crystal	space group	case	expt.	method	result
beta-SrCN2	R-3m	-	SrCN2 (phase not stated): formation enthalpy -72.5 kcal/mol, or -0.786 eV/atom (298 K)	GGA-PBEsol	formation energy per atom -0.91 eV atom⁻¹
ZrNH	Pmmn, #59	-	-	the learned potential PET-MAD, at its own relaxed structure and not DFT's	volume after relaxation with a machine-learning potential only 11.81 A^3/atom; formation energy from geometry optimization with a machine learning interatomic potential alone -1.139 eV atom⁻¹; energy above the convex hull after relaxation with a machine-learned potential alone 160 meV atom⁻¹
CaF2·5H2O	P1, #1	-	-	r2SCAN+D3	ρ 1.78 g/cm3; formation energy ΔE_cp relative to the most competing phases 34 meV atom⁻¹
Yb3Mg3Al2Sn	P-62m, #189	-	-	r²SCAN	calculated E_gap 0.00 eV
B1 sodium fluoride	-	-2% strain applied along the [110] axis	-	r2SCAN+D4	hole effective mass (harmonic mean over directions) 2.359 m₀; strain energy per atom 1.499 meV atom⁻¹; σ (uniaxial, tension positive) -1.806 GPa
rhombohedral tetraaluminium tricarbide	-	-	volume 11.42 Å³/atom (diffraction)	PET-MAD-S 1.6 (machine-learned potential)	cell volume per atom 11.5 A^3/atom
Cr2SeS2	C2/c, #15	-	-	r2SCAN, averaged at 300 K	⟨m_h*⟩ 0.64 m₀
α-elemental tin	Fd-3m, #227	-0.5% (001) biaxial strain	-	GFN1-xTB (tight binding)	lowest zone-centre optic mode frequency (negative when imaginary) 213.8 cm^-1